DFT results

formula & symmetry & system & theory & result & observed \\
\hline
CaO & Pm-3m & - & r2SCAN+rVV10 & magnetic moment per atom 0.00 Bohr magnetons per atom & - \\
LiCoO2 (lithium cobalt oxide) & P63/mmc & - & r2SCAN+U & density 4.96 g/cm3; formation energy ΔEcp relative to the most competing phases 46 meV/atom & LiCoO2 (layered rhombohedral, R-3m): density = 5.05 g/cm³ \\
Ti2CuIn & I4/mmm & - & MACE-MPA-0 (machine-learned potential) & incompressibility 104 GPa & - \\
rutile SnO2 & P42/mnm & - & HSE06@PBE & calculated Eg (direct) 2.696 eV & band gap = 3.7 eV (rutile, 0 K) \\
CuAgIn5Sn & P4mm & (2,2) superlattice & GGA-PBEsol & DOS near EF (about ±0.4 eV) 0.363 states/eV per atom & - \\
Tc6IrSi & P-6m2 & - & r2SCAN meta-GGA & magnetic moment per atom 0.00 Bohr magnetons per atom & - \\
TaNbS4 & Pm & - & optB86b-vdW & density 5.75 g/cm3; formation energy ΔEcp relative to the most competing phases 2 meV/atom; DOS at EF 0.73 per eV per atom & - \\
NaCaSb & P63/mmc & - & GW (G0W0@r2SCAN) & calculated Eg 0.99 eV & - \\
TiSiO4 & I-4m2 & - & rigid-ion Morse (force field) & volume 20.0 A^3/atom & - \\
Cr2VO5 & Cc & - & r2SCAN+U & density 4.87 g/cm3; formation energy ΔEcp relative to the most competing phases 21 meV/atom & - \\
In & I4/mmm & at 0.5 GPa & PET-OMat-S (machine-learned potential) & volume 27.1 A^3/atom & In (I4/mmm) at ambient pressure: volume = 26.02 Å³/atom (diffraction) \\
rock-salt strontium telluride & Fm-3m & - & GGA-PBEsol & harmonic mean of the directional hole effective masses 0.330 m₀; modulus of rigidity (Hill average) 22.04 GPa; polycrystalline Young's modulus (Hill) 54.94 GPa; c11 87.52 GPa; c12 10.40 GPa & - \\
K3Pt3Sb2 & R-3m & - & r2SCAN+rVV10 & density 7.64 g/cm3; formation energy ΔEcp relative to the most competing phases 57 meV/atom; cohesive energy per atom 3.78 eV atom⁻¹; DOS at EF 0.40 per eV per atom & - \\
pyrochlore bismuth pyrotitanate & - & - & r2SCAN meta-GGA & calculated direct gap Eg^dir 3.06 eV & band gap = 2.8 eV (pyrochlore, approximate) \\
β-PtI2 & P21/c & - & r2SCAN+D4 & density 7.48 g/cm3 & density = 7.65 g/cm³ \\
Hf3GeO8 & P4/mmm & - & r2SCAN meta-GGA & volume 10.4 A^3/atom & - \\